Calculated properties

When AlIn7P8 (Fmm2, orthorhombic) is calculated with mBEEF, the calculated widest band gap in the vicinity of the Fermi level is 1.443 eV and the calculated HOMO-LUMO energy gap ΔE_HL is 1.443 eV.
When ZnVO3F (P21/m) (at 300 K) is calculated with DFT (r2SCAN), the frequency at which the normalised accumulated lattice thermal conductivity for 100 nm crystallites reaches 50% is 155 cm-1 and the frequency at which the normalised accumulated lattice thermal conductivity for 100 nm crystallites reaches 90% is 653 cm-1.
We ran r2SCAN + spin-orbit coupling on C12H12N2O5SZn (P-1, triclinic) and found that its band gap E_g including spin-orbit coupling (r2SCAN) is 2.40 eV.
When Mg3IrCu2 (P-3m1) is calculated with DFT (r2SCAN), the iridium 5d occupation number per atom is 8.8, the occupied Ir 5d band center relative to the Fermi level is -2.25 eV, the copper 3d occupation number per atom is 9.8 and the occupied Cu 3d band center relative to the Fermi level is -3.12 eV.
We ran DFT (r2SCAN) on CrN (P63/mmc, hexagonal) and found that its bulk modulus K is 255 GPa. Experimentally, CrN (Pnma) has a bulk modulus of 262 GPa (powder, 295 K, synchrotron XRD in a diamond-anvil cell).
We ran hybrid DFT (HSE06) on Cs2CeCu3F12 (R-3m) and found that its largest magnitude of the magnetisation integrated over one Cu-centred atomic sphere is 0.83 Bohr magnetons.
We ran DFT (r2SCAN) on Sn7Pd2Sr3 (Cmmm, orthorhombic) and found that its C44 is 20.5 GPa, its C55 is 28.8 GPa and its C66 is 25.9 GPa.
When SnAu4Sb (P1, triclinic) is calculated with DFT (r2SCAN) (remark: metallic, and in good metals electrons carry most of the heat), the ratio of bulk modulus to shear modulus is 7.23, the speed of longitudinal sound waves is 2.93 km s⁻¹, the shear sound velocity is 1.00 km s⁻¹, the mean acoustic wave velocity is 1.14 km s⁻¹, the T_D is 120 K and the κ_L,min is 0.35 W/m·K.
We ran hybrid DFT (HSE06) on CuNi2Co (P4/mmm, tetragonal) and found that its calculated VBM–CBM gap is 0.00 eV.
When PdRh2Zr3 (P4/mmm, tetragonal) is calculated with DFT (r2SCAN), the ω_p is 5.42 eV, the r.m.s. Fermi speed is 4.69 ×10⁵ m/s, the resistivity–mean free path product (ρλ) is 8.33 ×10⁻¹⁶ Ω m², the lowest free-carrier plasma energy is 4.16 eV, the maximum plasma frequency is 5.95 eV and the ρλ along the most favorable axis is 7.08 ×10⁻¹⁶ Ω m².
When C10H15Br2Cl3O (P21, monoclinic) is calculated with r2SCAN+rVV10, the bromine 4p occupation number per atom is 5.1, the DOS-weighted average of E − E_VBM over occupied Br 4p states is -1.61 eV, the chlorine 3p occupation number per atom is 5.1 and the DOS-weighted average of E − E_VBM over occupied Cl 3p states is -2.40 eV.
When Hf2OsIn (P4/mmm) (on the lattice of Hf2FeIn) is calculated with DFT (r2SCAN) (remark: doubtful), the mean carrier speed at the Fermi energy is 3.119 10⁵ m/s.
When ScZr3S4 (Pm-3m, cubic) is calculated with AM05 (remark: doubtful: it includes the strain energy of another functional's geometry), the heat of formation is -1.54 eV per atom.
We ran DFT (r2SCAN) on Ag5Mg (P-62m, hexagonal) and found that its optical dielectric constant (real part, 633 nm) is -21 and its imaginary part of the dielectric function at 633 nm is 5.1.
We ran DFT (PBEsol) on TiPdAg2 (Pmmn) and found that its intrinsic resistivity at 300 K is 26.5 μΩ·cm.
When amorphous Si64C17N11O8 at 2.235 g/cm³ is calculated with r2SCAN+rVV10 (remark: a learned potential made the glass), the p is -5.7 GPa.